How well do first-principles methods describe CaPo (Fm-3m)?

Density. Calculations give 5.92 g/cm³ with HSE06 hybrid DFT, 5.92 g/cm³ with r2SCAN meta-GGA, 6.09 g/cm³ with HSEsol, 6.02 g/cm³ with r2SCAN+rVV10, 6.31 g/cm³ with HSE06+D3 and 6.14 g/cm³ with DFT (PBEsol). Experiment gives 6.04 g/cm³ (halite type).

Lattice constant a. Calculations give 6.539 Å with r2SCAN meta-GGA and 6.539 Å with HSE06 hybrid DFT. Experiment gives 6.514 Å (NaCl type, 298 K) and 6.51 Å.